With GGA-PBEsol, we obtain for barium calcium selenide (BaCaSe$_2$) in R$\bar{3}$m a frequency of the lowest Γ-point optical mode (negative values denote imaginary frequencies) of 95.01 1/cm, a mean linear thermal expansivity at room temperature of 14.40 ppm/°C, a CTE perpendicular to c at room temperature of 14.73 ppm/°C, a c-axis coefficient of thermal expansion (CTE) at room temperature of 13.73 ppm/°C, a Grüneisen constant γ at room temperature of 1.462 and a C$_P$(T = 300 K) of 98.60 J/(mol K).

With GGA-PBEsol, we obtain for potassium yttrium ruthenium oxide (K$_2$YRuO$_6$) in Fm$\bar{3}$m a frequency of the lowest Γ-point optical mode (negative values denote imaginary frequencies) of 102.3 1/cm, a mean linear thermal expansivity at room temperature of 6.054 ppm/°C, a Grüneisen constant γ at room temperature of 0.945, a C$_P$(T = 300 K) of 206.8 J/(mol K) and an entropy S at T = 298.15 K of 232.3 J/(mol K).

Calculations on Ti$_2$WCu intermetallic in P4/mmm with GGA-PBEsol yield a frequency of the lowest Γ-point optical mode (negative values denote imaginary frequencies) of 142.8 1/cm, a mean linear thermal expansivity at room temperature of 8.673 ppm/°C, a Grüneisen constant γ at room temperature of 1.570, a C$_P$(T = 300 K) of 97.32 J/(mol K) and an entropy S at T = 298.15 K of 129.64 J/(mol K).

Experiment gives BaMoO4 (I41/a) a linear thermal expansion coefficient of 8.53 10⁻⁶/K (powder, 298 to 1273 K, high-temperature X-ray diffraction), a heat capacity of 114.7 J/(mol K) (298 K) and a standard entropy of 138.07 J/(mol K). With GGA-PBEsol, we obtain for barium molybdate (BaMoO4) in I4$_1$/amd a frequency of the lowest Γ-point optical mode (negative values denote imaginary frequencies) of 65.25 1/cm, a mean electronic dielectric constant ε$_∞$ of 3.206, a mean linear thermal expansivity at room temperature of 4.765 ppm/°C, a Grüneisen constant γ at room temperature of 0.459, a C$_P$(T = 300 K) of 117.12 J/(mol K) and an entropy S at T = 298.15 K of 158.16 J/(mol K).

With GGA-PBEsol, we obtain for barium bismuth oxide (BaBi$_2$O$_6$) in P$\bar{3}$1m a frequency of the lowest Γ-point optical mode (negative values denote imaginary frequencies) of 84.66 1/cm, a mean electronic dielectric constant ε$_∞$ of 4.386, a mean linear thermal expansivity at room temperature of 5.512 ppm/°C, a Grüneisen constant γ at room temperature of 0.577, a C$_P$(T = 300 K) of 184.23 J/(mol K) and an entropy S at T = 298.15 K of 232.38 J/(mol K).

With r2SCAN meta-GGA, we obtain for barium indium phosphide (BaIn$_2$P$_2$) in R$\bar{3}$m a frequency of the lowest Γ-point optical mode (negative values denote imaginary frequencies) of 59.52 1/cm, a mean linear thermal expansivity at room temperature of 10.11 ppm/°C, a CTE perpendicular to c at room temperature of 9.301 ppm/°C, a c-axis coefficient of thermal expansion (CTE) at room temperature of 11.72 ppm/°C, a Grüneisen constant γ at room temperature of 1.162 and a C$_P$(T = 300 K) of 118.50 J/(mol K).

Experiment gives NiAl (CsCl type, Pm-3m) a standard entropy of 12.93 cal/(mol K) (298 K). Experiment gives NiAl (Pm-3m) a linear thermal expansion coefficient of 14.5 10⁻⁶/K (mean up to 600 C) and a heat capacity of 45.9 J/(mol K) (300 K). Calculations on nickel monoaluminide (NiAl) in C2/m with PET-OMAD-S (machine-learned potential) yield a frequency of the lowest Γ-point optical mode (negative values denote imaginary frequencies) of 146.9 1/cm, a mean linear thermal expansivity at room temperature of 11.93 ppm/°C, a Grüneisen constant γ at room temperature of 1.772, a C$_P$(T = 300 K) of 45.12 J/(mol K) and an entropy S at T = 298.15 K of 49.68 J/(mol K).

With GGA-PBEsol, we obtain for cubic perovskite caesium cadmium chloride (CsCdCl3) a frequency of the lowest Γ-point optical mode (negative values denote imaginary frequencies) of 47.70 1/cm, a mean linear thermal expansivity at room temperature of 22.01 ppm/°C, a Grüneisen constant γ at room temperature of 1.650, a C$_P$(T = 300 K) of 125.15 J/(mol K) and an entropy S at T = 298.15 K of 236.95 J/(mol K).

With PET-OMAD-S (machine-learned potential), we obtain for Hf$_4$CN$_3$ in Cmmm a frequency of the lowest Γ-point optical mode (negative values denote imaginary frequencies) of 119.5 1/cm, a mean linear thermal expansivity at room temperature of 6.179 ppm/°C, a Grüneisen constant γ at room temperature of 1.727, a C$_P$(T = 300 K) of 156.00 J/(mol K) and an entropy S at T = 298.15 K of 169.60 J/(mol K).

With PET-OMAD-S (machine-learned potential), we obtain for chalcopyrite NaPN2 in I-42d a frequency of the lowest Γ-point optical mode (negative values denote imaginary frequencies) of 150.5 1/cm, a mean linear thermal expansivity at room temperature of 5.422 ppm/°C, a Grüneisen constant γ at room temperature of 0.886, a C$_P$(T = 300 K) of 64.56 J/(mol K) and an entropy S at T = 298.15 K of 57.40 J/(mol K).

Calculations on Al$_2$InP$_2$As in Imm2 with GGA-PBEsol yield a frequency of the lowest Γ-point optical mode (negative values denote imaginary frequencies) of 77.17 1/cm, a mean linear thermal expansivity at room temperature of 3.605 ppm/°C, a Grüneisen constant γ at room temperature of 0.511, a C$_P$(T = 300 K) of 131.04 J/(mol K) and an entropy S at T = 298.15 K of 162.84 J/(mol K).

With r2SCAN meta-GGA, we obtain for nickel diarsenide (NiAs2) in C2/c a frequency of the lowest Γ-point optical mode (negative values denote imaginary frequencies) of 89.39 1/cm, a mean linear thermal expansivity at room temperature of 3.762 ppm/°C, a Grüneisen constant γ at room temperature of 0.362, a C$_P$(T = 300 K) of 68.88 J/(mol K) and an entropy S at T = 298.15 K of 90.57 J/(mol K).

Experiment gives CdCO3 (R-3c) at ambient pressure a linear thermal expansion coefficient of -2.13 10⁻⁶/K (along a), a heat capacity of 82.4 J/(mol K) (298 K) and a standard entropy of 105.4 J/(mol K) (298 K). Calculations on otavite (cadmium carbonate) (CdCO3) in R$\bar{3}$c (at 3 GPa) with GGA-PBEsol yield a frequency of the lowest Γ-point optical mode (negative values denote imaginary frequencies) of 76.20 1/cm, a mean linear thermal expansivity at room temperature of 6.528 ppm/°C, a Grüneisen constant γ at room temperature of 0.883, a C$_P$(T = 300 K) of 80.90 J/(mol K) and an entropy S at T = 298.15 K of 95.90 J/(mol K).

With GGA-PBEsol, we obtain for BiSbTe$_3$ in P2$_1$/m a frequency of the lowest Γ-point optical mode (negative values denote imaginary frequencies) of 26.96 1/cm, a mean linear thermal expansivity at room temperature of 12.25 ppm/°C, a Grüneisen constant γ at room temperature of 0.708, a C$_P$(T = 300 K) of 123.75 J/(mol K) and an entropy S at T = 298.15 K of 256.90 J/(mol K).

With PET-OMAD-S (machine-learned potential), we obtain for AsB$_3$O$_6$ in C2 a frequency of the lowest Γ-point optical mode (negative values denote imaginary frequencies) of 124.6 1/cm, a mean linear thermal expansivity at room temperature of 4.257 ppm/°C, a Grüneisen constant γ at room temperature of 0.236, a C$_P$(T = 300 K) of 141.3 J/(mol K) and an entropy S at T = 298.15 K of 135.6 J/(mol K).

With PET-OMAD-S (machine-learned potential), we obtain for In$_2$NAs in P$\bar{4}$m2 a frequency of the lowest Γ-point optical mode (negative values denote imaginary frequencies) of 36.20 1/cm, a mean linear thermal expansivity at room temperature of 5.561 ppm/°C, a Grüneisen constant γ at room temperature of 0.793, a C$_P$(T = 300 K) of 89.28 J/(mol K) and an entropy S at T = 298.15 K of 128.36 J/(mol K).